Laboratory data

composition & method & unit cell volume [Å³] \\
\hline
Mg2Pb (Fm-3m, 12 atoms per cell, 293 K, diffraction) & experiment & 316.5 \\
Cs4PbI6 (trigonal R-3c, R-3c, hexagonal axes, Z = 6, 300 K, hexagonal setting, powder XRD) & experiment & 3393 \\